Simulation summary

With r²SCAN, we obtain for ytterbium [Fm-3m] a density of states at the Fermi energy including spin-orbit interaction of 1.82 per eV per atom.
With r²SCAN, we obtain for Ca1 Ga3 Sc2 [P4/mmm] an average Bader volume per Ca atom of 14.4 Å³, an average Bader volume per Sc atom of 12.4 Å³ and an average Bader volume per Ga atom of 27.6 Å³.
With r²SCAN, we obtain for Fe1 Ga1 Ir1 Ta1 [F-43m] a G of 80.5 GPa, a Young's modulus of 216 GPa, a Poisson's ratio ν of 0.34, a mass density of 14.4 g/cm3, a bulk modulus −V(∂P/∂V) of 225 GPa and a universal anisotropy factor A<sub>U</sub> of 1.2.
Calculations on Ho1 O4 Pa1 [I4<sub>1</sub>/amd] with HSE06 (remark: 4f levels left out) yield a calculated E<sub>g</sub>^dir of 4.77 eV.
Calculations on Co1 W1 [R-3m] with r²SCAN yield a μ<sub>0M</sub> of 0.17 T and an electron spin polarisation at ε<sub>F</sub> of -5 %.
With r²SCAN, we obtain for Ni1 Sb1 Y1 [P6<sub>3</sub>/mmc] an atomic volume of 21 Å^3/atom. Experimentally, Ni1 Sb1 Y1 (F-43m) has a volume of 20.96 Å³/atom (diffraction).
With LDA, we obtain for Ag1 Sn2 [Fm-3m] (lattice fixed to that of CuSn<sub>2</sub>) (remark: without LO-TO splitting) a maximum zone-center phonon frequency (no LO-TO splitting) of 164 cm^-1.
With r2SCAN with spin–orbit coupling, we obtain for p-type carriers in O4 Se3 Sm4 [Amm2] a largest ratio of power factor to scattering time at room temperature of 43 ×10¹⁰ W/(m K² s), a largest ratio of power factor to scattering time at 600 K of 86 ×10¹⁰ W/(m K² s) and a largest ratio of power factor to scattering time at 900 K of 110 ×10¹⁰ W/(m K² s).
Calculations on Fe1 Ir1 Zr1 [Imma] with r²SCAN yield a G of 90.8 GPa, a Young's modulus of 236 GPa, a Poisson's ratio ν of 0.30, a mass density of 11.8 g/cm3, a bulk modulus −V(∂P/∂V) of 197 GPa and a universal anisotropy factor A<sub>U</sub> of 0.29.
With r²SCAN, we obtain for Al1 Cr1 Mo1 [I4mm] a λ<sub>dip</sub> (reflectance) of 440 nm and a dip reflectivity R<sub>dip</sub> of 51 %.
With r²SCAN, we obtain for the 121Sb Mössbauer effect in La1 Pd6 Sb3 [P1] an average isomer shift relative to InSb of 0.25 mm/s.
With r²SCAN, we obtain for ScAl3 on AlGaN2(000-1) an interfacial energy σ of -1.19 J/m2.